- ZnMgSe$_{2}$ (I$\bar{4}$2d), Zn antisite on the Se site, growth conditions giving the lowest defect formation energy: r²SCAN+rVV10 with HSE06 band edges (remark: further charges may be stable) formation energy at the VBM for charge state -2 9.49 eV
- B-Ta$_{2}$O$_{5}$ (C2/c), Pt substituting for Ta: HSE06 (remark: further charges may be stable) ε(-2/-3) − E$_{v}$ 3.93 eV, E$_{c}$ − ε(-2/-3) 0.77 eV
- AcZnIO6 (P312): r2SCAN energy above the convex hull 0.0 meV atom⁻¹, cohesion energy 4.29 eV/atom, ρ 6.65 g/cm^3, ΔH$_{f}$ (incl. SOC) -1.688 eV/atom
- MnCaGe (P4/nmm): r2SCAN largest local moment 3.91 Bohr magnetons, saturation magnetisation μ_0M_s 0.00 T, lowest energy among non-FM spin configurations, referenced to FM -322 meV per magnetic atom [measured: ordered moment = 3.8 μB (powder, for Mn, neutron diffraction)]
- Cu2AlBSe4 (I-4): r2SCAN (remark: signs depend on the cell's orientation) ionic contribution to the electro-optic coefficient r$_{51}$ 0.04 pm/V, ionic contribution to the electro-optic coefficient r$_{13}$ -0.06 pm/V, ionic contribution to the electro-optic coefficient r$_{41}$ 0.29 pm/V, ionic contribution to the electro-optic coefficient r$_{63}$ -0.20 pm/V
- PdTa$_{2}$Sb$_{3}$ (P$\bar{4}$m2): HSE06 density of states N(E) averaged over approximately E$_{F}$ ± 0.4 eV 0.480 states/eV per atom
- Bi$_{3}$RhMn (Cmmm): PBEsol current-weighted carrier mean free path ℓ (300 K) 4.5 nm, current spin polarisation magnitude abs(P) 0.0 %
- In$_{2}$Cd$_{3}$S$_{6}$ (R3): r²SCAN+rVV10 maximum acousto-optic figure of merit M$_{2}$ for longitudinal waves 20.22 10⁻¹⁵ s³/kg, highest value of the Brillouin figure n⁷p²/(ρv) 559 10⁻⁹ m² s/kg, orientation-averaged dn/dp 15.79 10⁻³ per GPa, stress-optical constant C$_{max}$ 31.22 per TPa
- Au$_{10}$Cu$_{2}$Ca (Fmmm): r2SCAN bare intraband plasma frequency ħω_p 5.45 eV, minimum unscreened ħω_p over polarizations 5.30 eV, Q$_{LSP}$ (−ε′/ε″) at 633 nm 1.2, solar absorptance of an opaque sample 28 %, daylight transmission at 10 nm thickness 40 %, width of the energy range where the principal components of Re ε differ in sign 0.00 eV
- Cu2ZnI4 (I-42m), +1% uniaxial strain along [100]: PBEsol average volume per atom 30 Å³ per atom
- ErAgSi (P-62m), electrons: HSE06 maximum PF/τ at 300 K 2.3 ×10¹⁰ W/(m K² s), maximum PF/τ at 600 K 6.2 ×10¹⁰ W/(m K² s), maximum PF/τ at 900 K 9.9 ×10¹⁰ W/(m K² s)
- Ca3Bi2Te6 (R-3m): HSE06 theoretical bandgap energy 1.4 eV